Computed values

Bi2CrO6 (space group Aea2) | r²SCAN shifted to the HSE06 gap | refractive index along the a axis at 589 nm: 2.68 | real part of the refractive index for E ∥ b at 589 nm: 2.90 | refractive index for 589 nm light polarised parallel to the c-axis: 2.69
monoclinic AuNaKP (space group P21/m, no. 11) | r²SCAN+rVV10 shifted to the HSE06 gap | real part of the refractive index for E ∥ b at 589 nm: 3.38 | refractive index at 589 nm at 30° to the c axis: 2.59 | index of refraction at 45° to the a-axis for a wavelength of 589 nm: 3.57
orthorhombic Bi2AlLiRb2 (space group Ibam, no. 72) | r²SCAN+rVV10 shifted to the HSE06 gap | refractive index along the a axis at 589 nm: 3.62 | real part of the refractive index for E ∥ b at 589 nm: 3.50 | refractive index for 589 nm light polarised parallel to the c-axis: 3.81
monoclinic In2CdBr2Cl2 (space group C2/m, no. 12) | r²SCAN+rVV10 shifted to the HSE06 gap | RI (λ = 589 nm, ⊥ ab plane): 2.24 | real part of the refractive index for E ∥ b at 589 nm: 2.32 | refractive index along the a axis at 589 nm: 2.39
tetragonal Y2Ge2O7 (space group P43212, no. 96) | r²SCAN shifted to the HSE06 gap | ordinary index n_o at 589 nm (E ⊥ c): 1.84 | refractive index for 589 nm light polarised parallel to the c-axis: 1.82; vs experiment: refractive index 1.84
tetragonal GdSb2O4I (space group P4/mmm, no. 123) | r²SCAN shifted to the HSE06 gap | ordinary index n_o at 589 nm (E ⊥ c): 3.05 | refractive index for 589 nm light polarised parallel to the c-axis: 2.81
triclinic C13H21NO2 (space group P-1, no. 2) | r²SCAN+rVV10 shifted to the HSE06 gap | n(589 nm) at 18° from the b axis: 1.56 | refractive index at 589 nm at 36° to the c axis: 1.72 | index of refraction at 48° to the a-axis for a wavelength of 589 nm: 1.74
orthorhombic Ag3PO4 (space group Pmn21, no. 31) | r²SCAN shifted to the HSE06 gap | refractive index along the a axis at 589 nm: 2.06 | real part of the refractive index for E ∥ b at 589 nm: 2.11 | refractive index for 589 nm light polarised parallel to the c-axis: 2.03; vs experiment: Ag3PO4 (P-43n): refractive index 1.975 (powder, at 589 nm, grain immersion in index oils); Ag3PO4 (cubic, H2_1 type): refractive index 1.975 (at 589 nm)
Nd2MgFeO6 (space group P21/c) | r²SCAN+U shifted to the HSE06 gap | n(589 nm) at 27° from the b axis: 2.39 | index of refraction at 26° to the a-axis for a wavelength of 589 nm: 2.71 | refractive index at 589 nm approximately along c*: 3.04
monoclinic K2H2Po (space group C2/c, no. 15) | r²SCAN shifted to the HSE06 gap + SOC | index of refraction at 31° to the a-axis for a wavelength of 589 nm: 2.13 | real part of the refractive index for E ∥ b at 589 nm: 2.19 | refractive index at 589 nm at 52° to the c axis: 2.20
orthorhombic RhSrCsF6 (space group Imma, no. 74) | r²SCAN shifted to the HSE06 gap | refractive index along the a axis at 589 nm: 1.63 | real part of the refractive index for E ∥ b at 589 nm: 1.58 | refractive index for 589 nm light polarised parallel to the c-axis: 1.57
RuPS (space group P21/c) | r²SCAN shifted to the HSE06 gap | real part of the refractive index for E ∥ b at 589 nm: 4.17 | index of refraction at 34° to the a-axis for a wavelength of 589 nm: 4.78 | refractive index at 589 nm at 55° to the c axis: 5.00